Computed values

triclinic C14H40N6O16 (space group P-1) was studied in r2SCAN+rVV10, where its volume per atom equals 8 A^3/atom.
Within PBEsol, triclinic Co2Ni3Pt5Cu6 (space group P1) (41% unlike-species pairs, P1 ordering) is found to have a volume per atom of 12 A^3/atom.
Within r2SCAN+rVV10, FrNa2TaSe4 (space group I-42m) is found to have a volume per atom of 33 A^3/atom.
Within PET-OMat-S (machine-learned potential), ZrSc3Ag4Ga4 (space group C2/m) is found to have a volume per atom of 19 A^3/atom.
monoclinic Pb2Cu10O4(SeO3)4Cl7 (space group Cm) was studied in r2SCAN+rVV10, where its volume per atom equals 17 A^3/atom. As measured, Pb2Cu10O4(SeO3)4Cl7 (C2/m) has a volume of 17.64 Å³/atom (293 K, diffraction).
Within PBEsol, tetragonal Pd3Cu2 (space group P4/mmm) is found to have a volume per atom of 13 A^3/atom.
monoclinic ordered Cd0.25Zn0.75Se0.5Te0.5 (space group Cm) was studied in PBEsol, where its volume per atom equals 27 A^3/atom.
Within SevenNet-l3i5+D3(BJ) (machine-learned potential), rhombohedral ScHBrI (space group R3m) is found to have a volume per atom of 22 A^3/atom.
rhombohedral PtNi2Si4 (space group R-3m) was studied in vdW-DF-cx, where its volume per atom equals 14 A^3/atom.
trigonal SrInSiH (space group P3m1) was studied in LDA, where its volume per atom equals 20 A^3/atom.
tetragonal Ba4PbTe5 (space group I4/mmm) was studied in vdW-DF2, where its volume per atom equals 45 A^3/atom.
rhombohedral dimolybdenum nitride (space group R-3m) was studied in r2SCAN, where its volume per atom equals 12 A^3/atom. In experiments on Mo2N (I41/amd), the volume is 11.76 Å³/atom (diffraction).
orthorhombic LiNd4AlO8 (space group Cmmm) was studied in r2SCAN, where its volume per atom equals 12 A^3/atom.
Within r2SCAN, rhombohedral K2PbTe3O12 (space group R-3m) is found to have a volume per atom of 15 A^3/atom.
Within r2SCAN+U, orthorhombic rubidium ferrate (space group Pnma) is found to have a volume per atom of 18 A^3/atom.
GeS2 (space group P42/nmc) (+3% uniaxial strain along [001]) was studied in r2SCAN+D3(BJ), where its volume per atom equals 23 A^3/atom. In the lab, unstrained GeS2 (I-42d) shows a volume of 22.88 Å³/atom (diffraction).
Within MACE-MPA-0 (machine-learned potential), rhombohedral Nb2Co3NiSi6 (space group R3m) is found to have a volume per atom of 14 A^3/atom.
Within r2SCAN, Ag7In2Ga2 (space group C2/m) is found to have a volume per atom of 19 A^3/atom.
Within HSE06, rhombohedral Ba3Ta2O8 (space group R-3m) is found to have a volume per atom of 18 A^3/atom.
Within HSE06, β-hafnium molybdate ((001) biaxial strain, ε = -2%) is found to have a volume per atom of 13 A^3/atom.
Within PET-OMat-S+D3(BJ) (machine-learned potential), cubic Sr6ZrO8 (space group Fm-3m) (at 6 GPa) is found to have a volume per atom of 16 A^3/atom.
monoclinic C10H8Dy2N4O14S (space group C2/c) was studied in r2SCAN+rVV10, where its volume per atom equals 11 A^3/atom.
Co2MnSe6 (space group C2/m) was studied in r2SCAN+rVV10, where its volume per atom equals 19 A^3/atom.
tetragonal Hg3SeTe2 (space group I-4m2) (-1.5% uniaxial strain parallel to [100]) was studied in Stillinger-Weber (force field), where its volume per atom equals 32 A^3/atom.
monoclinic C5FeO5 (space group C2/c) (at 4.5 GPa) was studied in rVV10, where its volume per atom equals 13 A^3/atom. Measurements on C5FeO5 (C2/c) at ambient pressure find a volume of 16.01 Å³/atom (diffraction).
Within r2SCAN, cubic Tl2AgAlF6 (space group Fm-3m) is found to have a volume per atom of 15 A^3/atom.
Within MACE-MPA-0 (machine-learned potential), trigonal NbMoRu2Co2 (space group P-3m1) ((2,2) superlattice) is found to have a volume per atom of 14 A^3/atom.
Within r2SCAN, YInO3 (space group P63/mmc) is found to have a volume per atom of 14 A^3/atom. Experimentally, YInO3 (P63cm) has a volume of 13.86 Å³/atom (diffraction).
Within r2SCAN+rVV10, monoclinic As2TeS2 (space group C2) is found to have a volume per atom of 29 A^3/atom.
Tl2Ga2Se3Te (space group R3m) (+2.4% biaxial strain in the (0001) plane) was studied in optB88-vdW, where its volume per atom equals 31 A^3/atom.
Within r2SCAN, monoclinic Hf2TiPd2Cu2As4 (space group Pm) is found to have a volume per atom of 17 A^3/atom.
tetragonal C4H6FN3Zn (space group I-42d) was studied in r2SCAN+rVV10, where its volume per atom equals 10 A^3/atom. Measurements on it find a volume of 9.76 Å³/atom (293 K, diffraction).